Sn<sub>3</sub>BrF<sub>5</sub> (space group #14) / DFT-r2SCAN / E<sub>hull</sub>: 9 meV/atom / crystal binding energy relative to isolated atoms: 3.87 eV/atom / calculated density: 5.01 g/cm³ / spin-orbit-corrected formation energy per atom: -2.139 eV/atom
zinc-blende GaP (space group F-43m) / rev-vdW-DF2 / aggregate shear modulus: 51.1 GPa / polycrystalline elastic modulus E: 126 GPa / isotropic Poisson's ratio: 0.232 / elastic stiffness constant C<sub>11</sub>: 126 GPa / elastic stiffness constant C<sub>12</sub>: 54.4 GPa / elastic stiffness constant C<sub>13</sub>: 54.4 GPa [measured: shear modulus 55.3 GPa (isotropic average of measured elastic constants), Young's modulus 142.9 GPa (zincblende, isotropic polycrystal average), Poisson's ratio 0.307 (zincblende), C11 143.9 GPa (zinc blende), C12 62.53 GPa (zincblende, single crystal, 300 K, n-type, 1-8e16 cm-3)]
YPdGa (space group #62), (001) face, slab thickness = 7.5 Å / DFT-HSE06 / calculated energy gap: 0.00 eV
Zr<sub>3</sub>NiPt<sub>2</sub>Al<sub>3</sub> (space group #189) / DFT-r2SCAN / calculated energy gap: 0.00 eV
LiTl (space group #227) / DFT-r2SCAN / total magnetic moment per atom: 0.00 μ_B/atom
I4/mcm CuAl2(101) on P-4m2 AlInP2(100) [zincblende (110)] / r2SCAN+rVV10 with HSE06 band edges (remark: this method failed a lab check: a barrier's change between two metals on one substrate) / Φ<sub>Bn</sub>: 1.01 eV / Φ<sub>Bp</sub>: 1.18 eV
Zn2PdO4 (space group Imma), holes / HSE06+SOC / max. power factor/τ (T = 300 K): 6.9 ×10¹⁰ W/(m K² s) / max. power factor/τ (T = 600 K): 20 ×10¹⁰ W/(m K² s) / max. power factor/τ (T = 900 K): 35 ×10¹⁰ W/(m K² s)
HZO (001) [P2<sub>1</sub>] [ferroelectric hafnia (100)] contacted by niobium-tin (100) [Pm-3n] / r2SCAN+rVV10 with HSE06 band edges (remark: this method failed a lab check: a barrier's change between two metals on one substrate) / Φ<sub>Bn</sub>: 1.12 eV / Φ<sub>Bp</sub>: 4.60 eV
Fm-3m Co(111) on I4/mmm La2O2Te(103) / r2SCAN+rVV10 / shortest film–substrate distance: 1.97 Å / interfacial dipole: 2.25 eV
CaNi<sub>5</sub>As<sub>3</sub> (space group #63) / DFT-r2SCAN / formation energy: -0.54 eV/atom
W5Pt (space group Cmmm) / rev-vdW-DF2 (remark: doubtful: it includes the strain energy of another functional's geometry) / formation energy: 0.10 eV/atom
hexagonal NbB<sub>2</sub>, +4.5% shear deformation between [1-100] and [11-20] / DFT-HSE06 / calculated energy gap: 0.00 eV [measured: unstrained NbB2 (AlB2 type, P6/mmm): band gap 0 eV (a metal, no gap)]